Calculated properties

When Sr3Fe2MoO9 (P21/c) is calculated with r²SCAN+U, the bulk modulus K is 159 GPa.

We ran r2SCAN meta-GGA on Nb4Rh5Ti (P4/mmm, no. 123) and found that its bulk modulus K is 231 GPa.

We ran r²SCAN+U on Cr2(PO4)(P2O7) (C2/c) and found that its bulk modulus K is 91 GPa.

We ran r2SCAN meta-GGA on Cu2HoSi2 (I4/mmm, no. 139) and found that its bulk modulus K is 128 GPa.

When AlH4Na (Imma, no. 74) is calculated with r2SCAN meta-GGA, the bulk modulus K is 14 GPa.

We ran r2SCAN meta-GGA on Co5Mn (Cmmm, no. 65) and found that its bulk modulus K is 179 GPa.

When CuGe2IrLa (I-4m2, no. 119) is calculated with r2SCAN meta-GGA, the bulk modulus K is 116 GPa.

When ThB12 (Fm-3m) is calculated with r2SCAN meta-GGA, the bulk modulus K is 235 GPa.

We ran r2SCAN meta-GGA on epsilon-FeSi-type NiSi and found that its bulk modulus K is 204 GPa. When it is measured, the bulk modulus is 161 GPa (powder, diamond anvil cell XRD at room temperature).

When AcFO (F-43m, no. 216) is calculated with r2SCAN meta-GGA, the bulk modulus K is 115 GPa.

When EuGa (C2/m, no. 12) is calculated with r2SCAN meta-GGA, the bulk modulus K is 38 GPa.

When ordered GaSb0.75P0.25 (P-43m, no. 215) is calculated with r²SCAN+rVV10, the bulk modulus K is 62 GPa.